compound; symmetry; system; measured; theory; remark; result
Pd2AgSb; -; (110) slab, about 9 Å thick, orientation given in the ordered crystal's axes, with lithium in place of the outermost silver; -; GGA-PBEsol; -; WF 4.21 eV
BaAl2; Fd-3m; -; -; r²SCAN; -; electron-phonon resistivity at 300 K 32.0 μΩ cm
SrSb2; P21/m; -; -; r²SCAN; -; E_f -0.81 eV/atom
Nd(IO3)3; P21/c; sulfur substitutional on oxygen (SO), 4e site (0.33, 0.59, 0.88), in equilibrium with the decomposition products of the host; -; r2SCAN with HSE06 band edges; further charges may be stable; "defect formation energy of the +3 charge state for EF at the valence band edge 3.84 eV; defect formation energy of the +2 charge state for EF at the valence band edge 5.83 eV; defect formation energy of the +1 charge state for EF at the valence band edge 7.47 eV; defect formation energy of the 0 charge state for EF at the valence band edge 8.52 eV"
AgGaGeSe4; I-4; electrons; -; HSE06 + SOC; -; "(S²σ/τ)_max at T = 300 K subject to abs(S) ≥ 100 μV/K 1.7 ×10¹⁰ W/(m K² s); (S²σ/τ)_max at T = 600 K subject to abs(S) ≥ 100 μV/K 5.6 ×10¹⁰ W/(m K² s)"
Zn6TiO8; Fm-3m; -; -; SevenNet-0 (machine-learned potential); -; "Hill shear modulus 35.62 GPa; E_Hill 98.59 GPa; elastic stiffness coefficient c11 167.5 GPa; elastic stiffness coefficient c12 128.9 GPa; elastic stiffness coefficient c44 53.59 GPa; isotropic Poisson ratio (VRH) 0.384"
Sc2Se2Te; Immm; biaxially strained by +1% in the (001) plane; -; GGA-PBEsol; -; volume per atom 26.1 A^3/atom
K2Ge3Te5; C2/m; -; -; r2SCAN+rVV10 shifted to the HSE06 gap; -; "α at 589 nm (direct transitions only) 19 per μm; maximum theoretical PV efficiency for a 0.5-micrometer-thick absorber (direct absorption only) 4.3 %"
sulvanite Cu3VS4; -; magnesium substitutional on copper (Mg_Cu); -; r2SCAN with HSE06 band edges; -; "no. of unpaired e⁻ (charge +1) 0.00; no. of unpaired e⁻ (charge 0) 1; no. of unpaired e⁻ (charge -1) 2"
C6H8MnO4; C2/c; -; -; r2SCAN+rVV10; -; "T_MFA 173 K; paramagnetic Curie–Weiss temperature -223 K; bandwidth of the spin-wave dispersion 15 meV; max. magnon speed 5.3 km/s"
Sr2Au5Sn3; Ibam; -; -; r²SCAN; -; volume per atom 24.5 A^3/atom
2H-SnS2; P-3m1; -; SnS2 (P-3m1): thermal conductivity 3.45 W/(m K) (nanostructure, 16 nm, in the basal plane, 295 K, microfabricated thermoelectric measurement platform); Boltzmann equation in r2SCAN+rVV10; -; "fractional contribution of intermode tunnelling to κph at T = 300 K from the phonon Boltzmann equation in r2SCAN 0.75 %; highest-to-lowest directional ratio of lattice thermal conductivity κl at 300 K obtained by solving the BTE with r2SCAN force constants 6.95; lowest principal lattice thermal conductivity at 300 K from the phonon Boltzmann equation with r2SCAN force constants 2.32 W m-1 K-1; average phonon broadening relative to mode frequency at 300 K from the BTE with the r2SCAN functional 1.90 %; r2SCAN BTE lattice thermal conductivity at 300 K, averaged over x, y and z 11.54 W m-1 K-1"
Ba3La3ScTe8; R-3m; -; -; r2SCAN+rVV10; -; "Drude plasma frequency 2.47 eV; RMS Fermi velocity 5.03 ×10⁵ m/s; product of electrical resistivity ρ and carrier mean free path λ 40.8 ×10⁻¹⁶ Ω m²; minimum plasma frequency 2.45 eV; plasma frequency along the direction where it is highest 2.49 eV; product of bulk resistivity and mean free path (ρ0λ) along the optimal axis 40.3 ×10⁻¹⁶ Ω m²"
Ba6Pd2Ag; P-31m; -; -; isotropic Eliashberg theory in PBEsol; -; superconducting Tc within the isotropic approximation to Eliashberg theory 0.0 K
Ti4Zn5; I4/mmm; -; -; r²SCAN; -; E_f -0.19 eV/atom
Mn2NbSe6; C2/m; -; -; r2SCAN+rVV10; -; calculated band gap of the monolayer 0.00 eV
In2SiF6; P63mc; -; -; r2SCAN shifted to the HSE06 gap; -; "static index of refraction (electronic only) 1.75; electronic dielectric constant 3.07; optical constant n at 589 nm 1.80; Δn (long-wavelength limit) 0.013; birefringence Δn at 589 nm 0.014; Abbe number Vd 20"
spinel ZnCr2O4 (111)/hexagonal MoTe2 (0001) interface; -; -; -; r2SCAN+rVV10; -; "interface separation energy 0.299 J/m²; shortest nearest-neighbour distance across the interface 2.74 angstrom; interface dipole 0.261 eV"
YBiO2F2; P-4m2; -; -; mBJ; -; median energy of optical excitations 8.095 eV
CaF2; Pnma; sodium substitutional on calcium (NaCa); -; r2SCAN with HSE06 band edges; further charges may be stable; "charge-state transition level (-/0) referenced to the VBM 2.53 eV; charge-state transition level (-/0) under the CBM 7.49 eV"
α-Co2Si (001)/orthorhombic Sr2SnS4 (010) interface; -; -; -; r2SCAN+rVV10; -; "shortest nearest-neighbour distance across the interface 2.09 angstrom; interface dipole 0.977 eV"
ordered Ba0.5Sr0.5Bi5; C2/m; -; -; HSE; -; calculated bandgap 0.00 eV
amorphous In61Si28Sn11 oxide; -; -; -; r2SCAN+rVV10; a learned potential made the glass; density d 5.55 g/cm3
SiO2 glass; -; hafnium substitutional on silicon (HfSi); -; HSE; "this method failed its lab check; a learned potential made the glass; HSE06 spreads holes too much in silica"; "standard deviation over sites of the +1/0 transition level above the valence band edge 0.17 eV; standard deviation over sites of the 0/-1 transition level above the valence band edge 0.24 eV"
Tl2ZrF6; P42/mnm; -; -; r²SCAN; -; calculated lowest direct energy gap with spin–orbit effects 5.14 eV
Mg2VO3; I4/mmm; -; -; HSE; -; calculated lowest direct bandgap 3.71 eV
Ba2P7I; P21/m; -; -; r2SCAN+rVV10; -; "energy above hull (E_hull) 0.0 meV atom⁻¹; cohesive energy Ec 3.95 eV/atom; ρ_calc 3.87 g/cm3; DFT+SOC formation energy -0.877 eV/atom"
Pd4SnBi; F-43m; with the lattice vectors of Ag4SnBi; -; HSE; -; lowest zone-centre optic mode frequency (negative when imaginary) -79.96 cm⁻¹
MgAl2S4; R-3m; sulfur self-interstitial (S_i), at the allowed chemical potentials that minimize its formation energy; -; r2SCAN+rVV10 with HSE06 band edges; further charges may be stable; "defect formation energy of the 0 charge state for EF at the valence band edge 1.67 eV; defect formation energy of the -1 charge state for EF at the valence band edge 4.08 eV; defect formation energy of the -2 charge state for EF at the valence band edge 5.44 eV"
KGaCr2O8; C2/m; (11-2) slab, O termination above O and 2 O; -; r²SCAN; -; "energy of filled surface states above the top of the valence band 0.37 eV; isotropic surface stress f (tensile positive) 0.4 N/m"
ordered Ti2Sn0.5Si0.5C; P-6m2; -; -; r²SCAN; -; "400–700 nm absorption cross section per volume of a sphere in water in the small-particle limit 12 μm²/μm³; 700–1350 nm absorption cross section per volume of a sphere in water in the small-particle limit 6.5 μm²/μm³"
NaTlTiF6; P312; -; -; r2SCAN shifted to the HSE06 gap; -; "static index of refraction (electronic only) 1.57; electronic dielectric constant 2.46; optical constant n at 589 nm 1.59; Δn (long-wavelength limit) 0.005; birefringence Δn at 589 nm 0.007; Abbe number Vd 34"